GLLB-SC gives ZnSiN2 (P3m1) (+1% biaxial strain in the (10-10) plane) an electron band mass of 0.26 m0. GGA-PBEsol gives the beryllium zinc sulfide BeZnS2 (P-4m2, No. 115) an electron band mass of 0.40 m0. r2SCAN+rVV10, without spin-orbit coupling predicts that ZnGe2Se3 (R3m) has an electron band mass of 0.27 m0. r²SCAN gives zinc-blende CdS (F-43m, No. 216) an electron band mass of 0.15 m0. Experimentally, CdS (phase not stated) has an electron mass of 0.21 m_e (averaged effective mass). GGA-PBE predicts that a 2D slab of Ge2 S1 Se1 (-2% biaxial strain in its plane) (remark: doubtful) has an electron band mass of 0.16 m0. vdW-DF-cx predicts that Al1 B2 Ga1 N6 Sc2 (Cm, No. 8) has an electron band mass of 2.63 m0. non-SCC DFTB+LJ (tight binding) predicts that a 2D slab of rhombohedral BN (2 layers) has an electron band mass of 0.53 m0. LDA gives C2 Ge1 Zr1 (R3m, No. 160) (remark: doubtful) an electron band mass of 0.41 m0. GGA-PBEsol gives B1 P1 S4 (I-4, No. 82) an electron band mass of 2.06 m0. GGA-PBEsol predicts that the scandium aluminum nitride ScAlN2 (R3m, No. 160) (remark: doubtful) has an electron band mass of 1.76 m0. GGA-PBEsol gives In2 Se2 Te2 Zn1 (Fmm2, No. 42) (remark: doubtful) an electron band mass of 0.17 m0. BLYP+D3(BJ) predicts that cadmium thiogallate (CdGa2S4) has an electron band mass of 0.22 m0. Measurements on it find an electron mass of 0.21 m_e (single crystal, along c, 10 K, analysis of measured exciton spectra). GGA-PBEsol gives 3C-SiC (-2.4% uniaxial strain along [110]) an electron band mass of 0.29 m0. As measured, unstrained SiC (cubic, F-43m) has an electron mass of 0.345 m_e (average mass at X valley). r²SCAN predicts that rhombohedral BaBiO3 (R-3) has an electron band mass of 0.26 m0. GGA-PBEsol predicts that MgO (Fm-3m) (+1.6% uniaxial strain along [001], other dimensions held) has an electron band mass of 0.34 m0. TASK predicts that the sodium indium sulfide NaInS2 (R-3m, No. 166) has an electron band mass of 0.49 m0. GGA-PBEsol predicts that antifluorite K2Te (+2% biaxial strain in the (001) plane, other dimensions held) has an electron band mass of 0.29 m0. GGA-PBEsol gives rock-salt CaS (-1% uniaxial strain along [001]) (remark: doubtful) an electron band mass of 0.40 m0. r2SCAN+rVV10 gives Br5 Cs2 Ge2 I1 (Pm, No. 6) an electron band mass of 0.16 m0. GGA-PBE gives a 2D slab of lead sulfide PbS an electron band mass of 8.03 m0. r2SCAN+rVV10 gives CuPt-ordered InGaP2 an electron band mass of 0.13 m0. As measured, InGaP2 (partially ordered, R3m) has an electron mass of 0.08 m_e (film, from linear shift of interface free-electron to acceptor line in GaAs/InGaP2 heterostructure, magneto-photoluminescence). PBEsol+D3 predicts that the lead tin iodide PbSnI6 (R3, No. 146) (-1.6% uniaxial strain along [11-20]) has an electron band mass of 0.94 m0. GGA-PBE predicts that O8 Si1 Sn3 (P3m1, No. 156) has an electron band mass of 0.35 m0. r²SCAN predicts that the sodium tantalum telluride NaTaTe2 (P6_3/mmc, No. 194) has an electron band mass of 0.44 m0.